At the r2SCAN+U level, Sr2FeO3 in Immm shows a bulk modulus of 104 GPa.
At the r2SCAN+rVV10 level, ZnCd2Te2Se in Cmc2_1 shows a bulk modulus of 49 GPa.
At the r²SCAN level, Bi4PtPd2 in R-3m shows a bulk modulus of 94 GPa.
At the r2SCAN+U level, Ba4Mn3PoP8O32 in C2/m shows a bulk modulus of 69 GPa.
At the r²SCAN level, Sr2AlSi3 in Imm2 shows a bulk modulus of 55 GPa.
At the r²SCAN level, Ta3Nb7 in C2/m shows a bulk modulus of 183 GPa.
According to PET-OMAD-S (machine-learned potential), Al2Li2Te3Se in C2 has a bulk modulus of 31 GPa.
According to r²SCAN, ZnTi6Sb in Pm-3 has a bulk modulus of 113 GPa.
According to r2SCAN+rVV10, K2NaInSb2 in Cmce has a bulk modulus of 23 GPa.
At the PET-OMat-S (machine-learned potential) level, NiRu3Mo2 in P3m1 shows a bulk modulus of 249 GPa.
According to r²SCAN, Zr2BBi in P6_3/mmc has a bulk modulus of 112 GPa.
According to r²SCAN, MnTa2 in I4/mmm has a bulk modulus of 236 GPa.
At the r²SCAN level, Ir2Sc in P6_3/mmc shows a bulk modulus of 239 GPa.
At the r²SCAN level, Ru3Ba4NaO12 in P6_3mc shows a bulk modulus of 102 GPa.
According to r²SCAN, Zr2Ru in Cmcm has a bulk modulus of 140 GPa.
According to r²SCAN, Bi3K4SbO12 in P-1 has a bulk modulus of 65 GPa.
At the r²SCAN level, AuPt3B in C2/m shows a bulk modulus of 218 GPa.
At the r²SCAN level, RuZn3 in I4/mmm shows a bulk modulus of 153 GPa.
According to AM05, zinc-blende HgSe in F-43m has a bulk modulus of 48 GPa. As measured, it has a bulk modulus of 50 GPa.
According to r²SCAN, NiAs-type niobium monosulfide in P6_3/mmc has a bulk modulus of 187 GPa.
At the PET-OMat-S (machine-learned potential) level, Ga2Mg6Sr in P4/mmm shows a bulk modulus of 37 GPa.
According to PBEsol, Rb2AgTlI4 in P2/m has a bulk modulus of 14 GPa.
At the PET-MAD-S 1.6 (machine-learned potential) level, HgLi2SiSe3Te in Cm shows a bulk modulus of 34 GPa.
At the r²SCAN level, Sc15AuBi16S48 in R3 shows a bulk modulus of 63 GPa.
According to r²SCAN, HfMnN2 in Pna2_1 has a bulk modulus of 137 GPa.
At the r²SCAN level, ZrSc4O in R-3m shows a bulk modulus of 81 GPa.
At the r²SCAN level, AgMg2Y in Cmcm shows a bulk modulus of 55 GPa.
At the r2SCAN+D4 level, Sb8Te9 in R-3m shows a bulk modulus of 30 GPa.
At the r²SCAN level, MnCo3 in P4/mmm shows a bulk modulus of 183 GPa.
At the r²SCAN level, TiYO3F in C2/m shows a bulk modulus of 93 GPa.
According to r²SCAN, MgSO4 in Cmcm has a bulk modulus of 77 GPa. As measured, it has a bulk modulus of 64.11 GPa (neutron powder diffraction to 6.4 GPa at room temperature).
According to r²SCAN, Co2Mn in P-3m1 has a bulk modulus of 162 GPa.